[DFT-PBE] CaF₂ in Fm3̄m: average volume per atom = 13.9 A^3/atom [experiment: volume = 13.59 Å³/atom (298 K, diffraction)]
[DFT-PBE] Tl₃SbS₃ in R3m: D_calc = 6.55 g cm⁻³, formation energy with respect to competing phases = 49 meV atom⁻¹, E_coh per atom = 2.86 eV/atom
[DFT-r2SCAN] LaPrMg4 in P4/nmm (remark: 4f moments left out; the magnetic order is undecided): maximum atomic magnetic moment μ_max = 0.10 μ_B, volume magnetization μ0M = 0.02 T, unsigned degree of spin polarisation at EF = 1 %, magnetic energy difference ΔE = E_other − EFM (lowest-energy other order) = 4 meV per magnetic atom
[DFT-r2SCAN] Zn₂B₂O₅ in P1̄: hole effective mass in the heaviest direction = 12.53 m₀, energy separation between the highest and second-highest valence bands at the VBM k-point = 0.27 eV, smallest vertical gap to the next band up among states near the conduction band edge = 1.90 eV, smallest energy separation to the next band among states near the valence band maximum = 0.00 eV, energy separation between the CBM and the opposite-spin conduction band edge = 0.00 eV, abs(Ev↑ − Ev↓) = 0.00 eV
[Quantum ESPRESSO (PBE, unrelaxed)] RhAl (B₂) (Al richness: 1): percentage of exposed {100} facets = 24.6 %, ⟨Φ⟩ = 4.48 eV
[r²SCAN+U] Mn2In2O7 in Fd-3m: D_calc = 6.50 g cm⁻³, formation energy with respect to competing phases = -26 meV atom⁻¹
[DFT-r2SCAN] SrNi₂Si₄ in I4/mmm: formation energy from the elements = -0.28 eV/atom
[DFT-r2SCAN] GeBr₂ in P3̄m1: theoretical E_gap = 2.50 eV
[DFT-HSE06] La₂Sn₂O₇ in Fd3̄m: theoretical lowest direct bandgap = 4.40 eV, theoretical band gap including spin-orbit coupling = 4.39 eV [experiment: band gap = 4.3 eV (pyrochlore), band gap = 4.5 eV (pyrochlore)]
[PW91] TiRhAl₂ in P4/mmm: average volume per atom = 15.0 A^3/atom
[MACE-MPA-0 (machine-learned potential)] AgCd in Pm-3m: average volume per atom = 19.4 A^3/atom [experiment: volume = 18.46 Å³/atom (diffraction)]
[HSE06@PBE] TlGaCl2Br2 in C2/m: theoretical lowest direct band-gap energy E_dir = 3.043 eV
[DFT-r2SCAN] TlSbF6 in R-3: formation energy from the elements = -2.48 eV/atom
[r²SCAN+rVV10] Li₃AlF₆ in Pna2₁: formation energy from the elements = -3.50 eV/atom [experiment: formation enthalpy = -3383.6 kJ/mol (298 K)]
[SevenNet-l3i5 (machine-learned potential)] AuScO3 in C2/c: average volume per atom = 13.4 A^3/atom
[r²SCAN+rVV10] Cu₅O₆ in C2/m: average volume per atom = 10.3 A^3/atom
[DFT-r2SCAN] Cs₃Mn₂Fe₄As₆ in Fmmm: average volume per atom = 25.2 A^3/atom
[DFT-HSE06] defect chalcopyrite HgAl₂Se₄ in I4̄: theoretical E_gap = 2.43 eV
[DFT-PBEsol] GeSi5N8 in I-4, Ga substituting for Si (site 1 of 2), 1 in 10: ΔE_sub = 3.10 eV
[DFT-PBEsol] ScGaAl₂N₄ in P4mm: frequency of the lowest Γ-point optical mode (negative values denote imaginary frequencies) = 149.6 cm^-1
[DFT-HSE06] GeSi₃ in Fmm2, +1% uniaxial strain along [100]: theoretical E_gap = 0.70 eV
[r²SCAN+rVV10] Ru₂CuSb in Fm3̄m: average volume per atom = 14.3 A^3/atom
[r²SCAN+rVV10] CsLi(N3)2 in P21/m: average volume per atom = 17.9 A^3/atom
[DFT-r2SCAN] LiFeZnP₂ in Pccm: theoretical E_gap = 0.69 eV